Computed values

Sc2RuAu in Fm-3m; PBEsol+DMFT; electronic heat capacity coefficient γ: 5.372 mJ/(mol K²)
Ge3Ta3TiV2 in Amm2, applied [001]–[100] shear of +6.75%; PBEsol+DMFT; electronic heat capacity coefficient γ: 36.945 mJ/(mol K²)
Bi2MnZr4 in I4/mcm; r2SCAN meta-GGA; energy above hull: 0.0 meV/atom; cohesive energy: 4.77 eV/atom; states at Fermi level: 0.41 per eV per atom; unenhanced Sommerfeld coefficient: 6.86 mJ/(mol K²); density: 8.32 g/cm³; formation energy with spin-orbit coupling: -0.385 eV/atom
FeSc2Ta in Imm2; PBEsol+DMFT; electronic heat capacity coefficient γ: 7.208 mJ/(mol K²)
CN3Ti4 in Pmmm; DFT (PBEsol); lowest optical phonon at the zone centre (negative if imaginary): 184.4 cm⁻¹; mean linear thermal expansion coefficient at 300 K: 6.435 10⁻⁶/K; mean Grüneisen parameter at 300 K: 1.775; heat capacity at constant pressure at 300 K: 145.84 J/(mol K); entropy at 298.15 K: 111.84 J/(mol K)
Co4CuSe8 in F-43m; PBEsol+DMFT; electronic heat capacity coefficient γ: 24.89 mJ/(mol K²)
VFe2Ni2 in C2/m; PBEsol+DMFT (remark: not the ground state); electronic heat capacity coefficient γ: 35.680 mJ/(mol K²)
H5Na2Ni in P4/mmm; r2SCAN meta-GGA; energy above hull: 0.0 meV/atom; cohesive energy: 2.56 eV/atom; states at Fermi level: 0.08 per eV per atom; unenhanced Sommerfeld coefficient: 1.44 mJ/(mol K²); density: 2.21 g/cm³
CoScZr2 in P4mm; r2SCAN meta-GGA; energy above hull: 46 meV/atom; cohesive energy: 5.17 eV/atom; states at Fermi level: 0.74 per eV per atom; unenhanced Sommerfeld coefficient: 7.00 mJ/(mol K²); density: 5.92 g/cm³
ScHfCo2 in P4/mmm; PBEsol+DMFT; electronic heat capacity coefficient γ: 15.412 mJ/(mol K²)
MoO6Te in R-3; r2SCAN meta-GGA; vibrational entropy (50 K): 5.6 J/(mol K); vibrational entropy (100 K): 26.4 J/(mol K); vibrational entropy (200 K): 82.4 J/(mol K); vibrational entropy (298 K): 133.6 J/(mol K); vibrational entropy (600 K): 249.6 J/(mol K); vibrational entropy (1000 K): 345.6 J/(mol K)
AlGaZn in I4mm; r2SCAN meta-GGA; energy above hull: 81 meV/atom; cohesive energy: 2.55 eV/atom; states at Fermi level: 0.33 per eV per atom; unenhanced Sommerfeld coefficient: 2.34 mJ/(mol K²); density: 5.65 g/cm³
Pt12AgSb3 in P4/mmm; r2SCAN meta-GGA; energy above hull: 66 meV/atom; cohesive energy: 5.06 eV/atom; states at Fermi level: 0.39 per eV per atom; unenhanced Sommerfeld coefficient: 14.7 mJ/(mol K²); density: 17.77 g/cm³; formation energy with spin-orbit coupling: -0.104 eV/atom
Sc2SbTe in R-3m, element: Te; r²SCAN+rVV10, harmonic, at constant volume; harmonic heat capacity at 298 K by r2SCAN: 95.2 J/(mol K)
AlAu2Sc in Fm-3m; r2SCAN meta-GGA; superconducting gap: 0.88 meV; gap spread: 45 %; London penetration depth: 48 nm; coherence length: 75 nm; Sommerfeld coefficient with phonon enhancement: 10 mJ/(K² mol of formula units); states of both spins at Fermi level: 0.47 per eV per atom; vs lab value: Sommerfeld coefficient 10 mJ/(mol K²) (roughly, below about 0.9 K, from the heat capacity, on a polycrystal)
HfNb5 in Cmmm; r2SCAN meta-GGA; energy above hull: 40 meV/atom; cohesive energy: 6.38 eV/atom; states at Fermi level: 1.35 per eV per atom; unenhanced Sommerfeld coefficient: 19.02 mJ/(mol K²); density: 9.53 g/cm³; formation energy with spin-orbit coupling: 0.038 eV/atom
InP; r²SCAN+rVV10; vibrational entropy (50 K): 9.0 J/(mol K); vibrational entropy (100 K): 22.8 J/(mol K); vibrational entropy (200 K): 46.2 J/(mol K); vibrational entropy (298 K): 63.4 J/(mol K); vibrational entropy (600 K): 96.2 J/(mol K); vibrational entropy (1000 K): 121.4 J/(mol K); vs lab value: standard entropy 59.8 J/(mol K) (298.15 K, evaluated compilation)
HfP2Sc2 in P4/mbm; r2SCAN meta-GGA; energy above hull: 79 meV/atom; cohesive energy: 5.54 eV/atom; states at Fermi level: 0.49 per eV per atom; unenhanced Sommerfeld coefficient: 5.80 mJ/(mol K²); density: 6.14 g/cm³; formation energy with spin-orbit coupling: -1.302 eV/atom
MoN2Ti2V in Imm2, uniaxial strain ε = -3% along [001]; PBEsol+DMFT; electronic heat capacity coefficient γ: 11.202 mJ/(mol K²)
1T-ZrTe2 in P-3m1; r²SCAN+rVV10; energy above hull: 0.0 meV/atom; cohesive energy: 4.72 eV/atom; states at Fermi level: 0.20 per eV per atom; unenhanced Sommerfeld coefficient: 1.41 mJ/(mol K²); density: 6.20 g/cm³; formation energy with spin-orbit coupling: -1.053 eV/atom; vs lab value: cohesive energy 4.58 eV per atom (heats of formation), density 6.38 g/cm³, formation enthalpy -294.1 kJ/mol, or -1.016 eV/atom (powder, 298.15 K, fluorine combustion calorimetry)
CuNiS2 in Cmc21; r2SCAN meta-GGA; energy above hull: 20 meV/atom; cohesive energy: 3.99 eV/atom; states at Fermi level: 0.14 per eV per atom; unenhanced Sommerfeld coefficient: 1.28 mJ/(mol K²); density: 4.73 g/cm³
AgCd2F9K3 in P-3m1; r2SCAN meta-GGA; energy above hull: 47 meV/atom; cohesive energy: 3.47 eV/atom; states at Fermi level: 0.18 per eV per atom; unenhanced Sommerfeld coefficient: 6.1 mJ/(mol K²); density: 4.11 g/cm³
Ca2O5Te in C2/c; r2SCAN meta-GGA; isochoric heat capacity (50 K): 18.4 J/(mol K); isochoric heat capacity (100 K): 59.2 J/(mol K); isochoric heat capacity (200 K): 120.0 J/(mol K); isochoric heat capacity (298 K): 152.0 J/(mol K); isochoric heat capacity (600 K): 184.8 J/(mol K); isochoric heat capacity (1000 K): 193.6 J/(mol K)
IrNiP2Sr in I-4m2; PBEsol+DMFT; electronic heat capacity coefficient γ: 8.300 mJ/(mol K²)
CoCuFeSn2 in Pmma; PBEsol+DMFT; electronic heat capacity coefficient γ: 22.225 mJ/(mol K²)
NiSr in Cmcm; r2SCAN meta-GGA; energy above hull: 80 meV/atom; cohesive energy: 3.18 eV/atom; states at Fermi level: 0.55 per eV per atom; unenhanced Sommerfeld coefficient: 2.62 mJ/(mol K²); density: 4.71 g/cm³
AsHf2Te2 in R-3m; r²SCAN+rVV10, quasi-harmonic to first order, at constant pressure, with the electrons' part, if any; heat capacity at constant pressure at 300 K by r2SCAN: 122.0 J/(mol K)
Cu2InBS4 in I-4; DFT (PBEsol); mean linear thermal expansion coefficient at 300 K: 8.147 10⁻⁶/K; mean Grüneisen parameter at 300 K: 1.134; heat capacity at constant pressure at 300 K: 171.44 J/(mol K); entropy at 298.15 K: 217.36 J/(mol K)
Ba4ZnIn3 in P4/mmm; r2SCAN meta-GGA; energy above hull: 63 meV/atom; cohesive energy: 2.53 eV/atom; states at Fermi level: 0.76 per eV per atom; unenhanced Sommerfeld coefficient: 14.32 mJ/(mol K²); density: 5.29 g/cm³
Al3Tm in Pm-3m; r2SCAN meta-GGA; isochoric heat capacity (50 K): 16.8 J/(mol K); isochoric heat capacity (100 K): 50.4 J/(mol K); isochoric heat capacity (200 K): 81.6 J/(mol K); isochoric heat capacity (298 K): 90.8 J/(mol K); isochoric heat capacity (600 K): 97.6 J/(mol K); isochoric heat capacity (1000 K): 98.8 J/(mol K)
Ga3RhSr2 in P6_3/mmc; r2SCAN meta-GGA; energy above hull: 79 meV/atom; cohesive energy: 3.50 eV/atom; states at Fermi level: 0.45 per eV per atom; unenhanced Sommerfeld coefficient: 6.36 mJ/(mol K²); density: 6.31 g/cm³
InNi2RhSc4 in R-3m; r2SCAN meta-GGA; energy above hull: 75 meV/atom; cohesive energy: 4.74 eV/atom; states at Fermi level: 0.31 per eV per atom; unenhanced Sommerfeld coefficient: 5.84 mJ/(mol K²); density: 6.07 g/cm³